First-principles data

With r²SCAN, we obtain for zeta-Mn$_2$N an average Mn vibrational frequency ω$_{av}$ of 197 cm⁻¹ and an average N vibrational frequency ω$_{av}$ of 441 cm⁻¹.
Calculations on 2H-CuAlO$_2$ with r²SCAN+U yield a shear elastic modulus of 83 GPa and a modulus of elasticity in tension of 218 GPa.
With r²SCAN, we obtain for amorphous Fe61Co16B12Si11 (remark: a learned potential made the glass) a mass density of 7.28 g/cc.
Calculations on Bi$_2$CdGeO$_6$ (Pbcn, orthorhombic) (temp. 300 K) with r²SCAN yield a median phonon MFP for thermal transport of 2.3 nm, a median v$_g$ of heat-carrying phonons of 1.5 km/s and a median phonon lifetime (heat-carrying modes) of 1.8 ps.
Calculations on Ba$_3$CrO$_6$ (barium chromium oxide) (Cmc2$_1$, orthorhombic) with r²SCAN yield a root-mean-square displacement of barium atoms along a at 298 K of 0.116 angstrom, an rms displacement of Ba along the b axis at 298 K of 0.121 angstrom, a root mean square atomic displacement (Ba, ∥ c, 298 K) of 0.112 angstrom, a root-mean-square displacement of chromium atoms along a at 298 K of 0.120 angstrom, an rms displacement of Cr along the b axis at 298 K of 0.110 angstrom and a root mean square atomic displacement (Cr, ∥ c, 298 K) of 0.121 angstrom.
With r²SCAN+rVV10, we obtain for Zr2TiS6 (C2/m) (at 300 K) a lattice contribution to the thermal conductivity along a within one grain of size 100 nm of 1.5 W/m-K, a b-axis lattice thermal conductivity of a single 100 nm grain of 4.0 W/m-K and a κ$_L$ ∥ c (within one 100 nm grain) of 2.1 W/m-K.
Calculations on ZrS3 (P21/m) with r²SCAN+rVV10 yield an E$_{form}$ of -1.44 eV/atom. Measurements on it find a formation enthalpy of -1.606 eV/atom (powder, assessed value from Chemical Thermodynamics of Zirconium).
With r²SCAN+rVV10, we obtain for a LaSbTe(100) slab (P4/nmm, tetragonal) (LaSbTe-terminated, with LaSbTe beneath) an out-of-plane displacement of outer lanthanum atoms (positive away from the slab centre) of -0.24 angstrom, an out-of-plane displacement of outer antimony atoms (positive away from the slab centre) of -0.05 angstrom and an out-of-plane displacement of outer tellurium atoms (positive away from the slab centre) of 0.25 angstrom.
Calculations on intermetallic La$_4$Pd (I4/m, tetragonal) with r²SCAN yield a mean ε2 over 800–2500 nm (interband only, no Drude term) of 45.
With r²SCAN, we obtain for intermetallic Eu$_3$Rh (Pnma, orthorhombic) an elastic constant C$_{44}$ of 8.9 GPa, an elastic constant C$_{55}$ of 19.3 GPa and an elastic constant C$_{66}$ of 18.6 GPa.
With r²SCAN+rVV10, we obtain for Cs$_2$PoO$_3$ (P-3, trigonal) an ab-plane effective electron mass of 1.0 mₑ and an electron effective mass along c of 1.7 mₑ.
With r²SCAN, we obtain for intermetallic MnNiZn (Imm2, orthorhombic) an elastic constant C$_{44}$ of 110 GPa, an elastic constant C$_{55}$ of 77.8 GPa and an elastic constant C$_{66}$ of 120 GPa.
With PBEsol + SOC, we obtain for Nb4AuIn (Cmmm) a temperature coefficient of resistivity at room temperature of 0.36 % per K, an electrical resistivity at 77 K of 3.3 micro-ohm cm, an electrical resistivity ρ at room temperature of a 8 nm wire oriented along the most favourable of the three axes of 29 micro-ohm cm, a current-weighted average electron MFP ⟨ℓ⟩ at room temperature of 5.9 nm, a transport relaxation time τ$_{tr}$ (Drude model, 300 K) of 9.1 fs and an electronic thermal conductivity from the Wiedemann–Franz law at room temperature of 32 W/m-K.
Calculations on intermetallic Ba$_2$Pt$_6$GaAl (R-3m, rhombohedral) with r²SCAN yield an E$_{form}$ of -0.83 eV/atom.
With r²SCAN, we obtain for Ca$_2$YTaO$_6$ (calcium yttrium tantalum oxide) (P2$_1$/c, monoclinic) an average Ca Bader charge of 1.60 e, an average Y Bader charge of 2.22 e, an average Ta Bader charge of 3.01 e and an average O Bader charge of -1.40 e.
With HSE06 + SOC, we obtain for ThRhSb (F-43m) a 600 K intrinsic carrier concentration of 1.2e+15 cm^-3 and a 900 K intrinsic carrier concentration of 1.3e+17 cm^-3.
With r²SCAN+rVV10 with HSE06 band edges, we obtain for the point defect N$_{S}$ in RhSF (P3m1, trigonal) an unpaired-spin count for q = +1 of 0.00, an unpaired-spin count for q = 0 of 1 and an unpaired-spin count for q = -1 of 0.00.
Calculations on intermetallic Ga$_2$Sn (Fd-3m, cubic) with r²SCAN yield a free-carrier plasma energy without interband screening of 10.64 eV, a lowest-energy plasmon of 13.42 eV, a −ε′/ε″ (633 nm) of 3.3, an opaque-surface solar absorptance α$_{sol}$ of 7 %, a luminous transmittance of a 10 nm thick film of 9 % and a mean ε2 over 800–2500 nm (interband only, no Drude term) of 104.
Calculations on the (103) surface of Ba2ScO4 (I4/mmm) (ending in half a plane of ScO over Ba) with r²SCAN yield a tensile surface stress τ averaged over in-plane directions of 0.3 N/m.
With r²SCAN, we obtain for intermetallic Sc$_4$NiPdCu$_2$ (R-3m, rhombohedral) an E$_{form}$ of -0.47 eV/atom.
Calculations on intermetallic Mg$_2$Au$_4$CuSn (R-3m, rhombohedral) with GGA-PBEsol yield an electronic density of states near the Fermi level (within about 0.2 eV) of 0.282 states/eV per atom.
Calculations on Ba$_2$LaCu$_3$O$_7$ (barium lanthanum copper oxide) (Pmmm, orthorhombic) with r²SCAN yield a 5p-projected electron count per Ba site in the occupied bands of 5.9, a DOS-weighted average of E − E$_F$ over occupied Ba 5p states of -10.84 eV, a 5d-projected electron count per La site in the occupied bands of 1.2, a DOS-weighted average of E − E$_F$ over occupied La 5d states of -3.25 eV, a 4f-projected electron count per La site in the occupied bands of 0.3 and a DOS-weighted average of E − E$_F$ over occupied La 4f states of -2.00 eV.
With r²SCAN + SOC, we obtain for AgBiO3 (R-3) (remark: The undoped crystal's own electrons and holes change the coefficient by 10 μV/K or more up to 10²¹ per cm³ at 300 K, up to 10²¹ at 600 K and up to 10²¹ at 900 K, and the second set's often at heavier doping and lower temperature too. Those values, of which some even have their sign reversed, hang on the overlap, and on giving electrons and holes the same relaxation time. r2SCAN can close a real gap. HSE06 gives these bands no gap) an intrinsic S$_{aa}$(300 K) of -35 uV/K, an intrinsic S$_{aa}$(600 K) of -52 uV/K, an intrinsic S$_{aa}$(900 K) of -59 uV/K, a S$_c$ (undoped, 300 K) of 12 uV/K, a S$_c$ (undoped, 600 K) of -23 uV/K and a S$_c$ (undoped, 900 K) of -35 uV/K.
With r²SCAN, we obtain for intermetallic Ba$_9$In$_4$ (I4/m, tetragonal) an average interband ε$_2$ from 800 to 2500 nm of 22.2, a ⟨σ$_{abs}$⟩/V over the 700–1350 nm band for a small sphere in H₂O of 7.9 μm² per μm³ and a ⟨σ$_{abs}$⟩/V over the 400–700 nm band for a small sphere in H₂O of 27.1 μm² per μm³.
Calculations on electrons in Ca6Te5Se (C2/m) with r²SCAN + SOC yield a largest ratio of power factor to scattering time at room temperature of 11 ×10¹⁰ W/(m K² s), a largest ratio of power factor to scattering time at 600 K of 28 ×10¹⁰ W/(m K² s) and a largest ratio of power factor to scattering time at 900 K of 46 ×10¹⁰ W/(m K² s).
With r²SCAN, we obtain for Ni$_3$Co$_3$Te$_8$ (nickel cobalt telluride) (R-3m, rhombohedral) a real part of the dielectric constant at a wavelength of 633 nm of 0.59 and an imaginary part of the dielectric function at 633 nm of 19.
Calculations on Y$_2$Rh$_4$GaSi$_3$ (yttrium rhodium gallium silicide) (P-4m2, tetragonal) with r²SCAN yield an absorption cross section per particle volume (C$_{abs}$/V) for a small sphere immersed in water, 400 to 700 nm of 21 μm²/μm³ and an absorption cross section per particle volume (C$_{abs}$/V) for a small sphere immersed in water, 700 to 1350 nm of 5.8 μm²/μm³.
With GGA-PBEsol, we obtain for HgPbS$_2$ (mercury lead sulfide) (Cm, monoclinic) (remark: doubtful) a mean high-frequency relative permittivity of 8.903 and a n$_{avg}$ (long-wavelength limit, mean over directions) of 2.984.
Calculations on InBr$_2$I (C2/m, monoclinic) with LDA yield an E$_{form}$ of -0.66 eV/atom.
Calculations on intermetallic Y$_2$Ag$_2$In (P4/mbm, tetragonal) with r²SCAN yield an elastic constant C$_{11}$ of 112 GPa, an elastic constant C$_{12}$ of 49.9 GPa, an elastic constant C$_{13}$ of 62.8 GPa, an elastic constant C$_{33}$ of 85.8 GPa, an elastic constant C$_{44}$ of 39.4 GPa and an elastic constant C$_{66}$ of 29.0 GPa.
With r²SCAN+rVV10, we obtain for GaSnBiTe (gallium tin bismuth telluride) (R3m, rhombohedral) a Fermi-level DOS projected onto Ga 4s orbitals (per eV per Ga atom) of 0.022, a Fermi-level DOS projected onto Ga 4p orbitals (per eV per Ga atom) of 0.006, a Fermi-level DOS projected onto Sn 5s orbitals (per eV per Sn atom) of 0.011, a Fermi-level DOS projected onto Sn 5p orbitals (per eV per Sn atom) of 0.026, a Fermi-level DOS projected onto Bi 6s orbitals (per eV per Bi atom) of 0.002 and a Fermi-level DOS projected onto Bi 6p orbitals (per eV per Bi atom) of 0.051.
With r²SCAN, we obtain for Cu$_3$TaTeS$_3$ (R3m, rhombohedral) (remark: signs depend on the cell's orientation) a piezoelectric constant d15 of -2.6 pC/N, a piezoelectric constant d22 of -2.4 pC/N, a piezoelectric constant d31 of -1.7 pC/N and a piezoelectric constant d33 of 1.1 pC/N.